{"compound": "orthorhombic BeCdO₂", "space_group": "Pna2₁", "method": "r2SCAN meta-GGA", "V/N [Å³ per atom]": 10.5}
{"compound": "triclinic VCsOBrCl₃", "space_group": "P1", "system": "-2% equibiaxial strain in (100)", "method": "OFR2", "V/N [Å³ per atom]": 26.7}
{"compound": "monoclinic WHf₂O₇", "space_group": "P2₁/c", "system": "without spin polarization", "method": "r2SCAN+rVV10", "V/N [Å³ per atom]": 12.2}
{"compound": "trigonal Lu₂AsTe", "space_group": "P3̄m1", "method": "r2SCAN meta-GGA", "V/N [Å³ per atom]": 25.2}
{"compound": "monoclinic AuHg₄Cu₈Si₃Te₈Se₈", "space_group": "C2", "method": "r2SCAN+rVV10", "V/N [Å³ per atom]": 24.9}
{"compound": "MnCo", "space_group": "Cm", "method": "r2SCAN meta-GGA", "V/N [Å³ per atom]": 12.2}
{"compound": "tetragonal Ga₂CuPtSr", "space_group": "P4/nmm", "system": "+1% equibiaxial strain in (001)", "method": "HSE06 hybrid DFT", "V/N [Å³ per atom]": 19.8}
{"compound": "hexagonal Ni₂SbTe₂", "space_group": "P6₃/mmc", "experiment": "volume = 20.63 Å³/atom (diffraction)", "method": "r2SCAN+rVV10", "V/N [Å³ per atom]": 20.8}
{"compound": "triclinic C₁₇H₁₁Cl₃N₂O₃", "space_group": "P1̄", "method": "r2SCAN+rVV10", "V/N [Å³ per atom]": 10.9}
{"compound": "zincblende gallium mononitride", "space_group": "F4̄3m", "experiment": "GaN (P63mc): volume = 11.52 Å³/atom (diffraction)", "method": "HSE06 hybrid DFT", "V/N [Å³ per atom]": 11.4}
{"compound": "trigonal Sn₅HfBa₆O₁₈", "space_group": "P3̄m1", "method": "HSE06 hybrid DFT", "V/N [Å³ per atom]": 14.1}
{"compound": "tetragonal Zn₄PdY₅", "space_group": "P4/mmm", "method": "r2SCAN meta-GGA", "V/N [Å³ per atom]": 22.4}
{"compound": "Zr3TiNb2N", "space_group": "Fd-3m", "method": "r2SCAN meta-GGA", "V/N [Å³ per atom]": 17.7}
{"compound": "In2AlP3", "space_group": "P-3m1", "system": "-3% biaxial strain in the (0001) plane", "method": "CHGNet 0.3.0 (machine-learned potential)", "V/N [Å³ per atom]": 19.4}
{"compound": "cubic RhNiLa₂", "space_group": "Fm3̄m", "method": "r2SCAN meta-GGA", "V/N [Å³ per atom]": 22.5}
{"compound": "C4H14F5N2Sc", "space_group": "Ibam", "experiment": "volume = 8.46 Å³/atom (93 K, diffraction)", "method": "r2SCAN+rVV10", "V/N [Å³ per atom]": 8.1}
{"compound": "monoclinic LiSbO₂", "space_group": "C2/c", "method": "r2SCAN+D4", "V/N [Å³ per atom]": 15.2}
{"compound": "orthorhombic RuMo₂Nb₃", "space_group": "Cmmm", "method": "GGA-PBEsol", "V/N [Å³ per atom]": 16.0}
{"compound": "tetragonal AgBa₂", "space_group": "I4/mcm", "method": "HSE06 hybrid DFT", "V/N [Å³ per atom]": 46.0}
{"compound": "orthorhombic Mg₄Ba₃Si₄", "space_group": "Immm", "method": "r2SCAN meta-GGA", "V/N [Å³ per atom]": 26.0}
{"compound": "orthorhombic AgCaO₂", "space_group": "Cmmm", "method": "r2SCAN meta-GGA", "V/N [Å³ per atom]": 13.2}
{"compound": "tetragonal diplatinum silicide", "experiment": "volume = 15.49 Å³/atom (diffraction)", "method": "optB88-vdW", "V/N [Å³ per atom]": 15.9}
{"compound": "orthorhombic PtZn₂O₄", "space_group": "Imma", "method": "r2SCAN meta-GGA", "V/N [Å³ per atom]": 11.2}
{"compound": "triclinic AlGaMgSe₂TeS", "space_group": "P1", "system": "100% unlike-species pairs, P1 ordering", "method": "r2SCAN meta-GGA", "V/N [Å³ per atom]": 26.5}